Calculations on cubic PdCuZnAl (space group F-43m) with LDA yield a computed band gap of 0.00 eV.
With LDA, we obtain for HgO (space group P3221) (-1% uniaxial strain along [11-20]) a computed band gap of 1.28 eV. In experiments on unstrained HgO (Pnma), the band gap is 2.15 eV (300 K).
Calculations on tetragonal TlAgCaF6 (space group P4_2nm) with HSE06 yield a computed band gap of 2.65 eV.
With HSE06, we obtain for hexagonal AuNbSe2 (space group P6_3/mmc) a computed band gap of 0.00 eV.
With LDA, we obtain for orthorhombic Pd5ZnAl2 (space group Cmmm) a computed band gap of 0.00 eV.
With HSE06, we obtain for Cs2KMoBr6 (space group Fm-3m) a computed band gap of 3.39 eV.
Calculations on tetragonal LiGaO2 (space group I-42d) with mBEEF yield a computed band gap of 4.08 eV. As measured, LiGaO2 (Pna21) has a band gap of 5.6 eV (powder, optical band gap).
With r²SCAN, we obtain for Y2Ti2Si2C (space group I4/mmm) a computed band gap of 0.00 eV.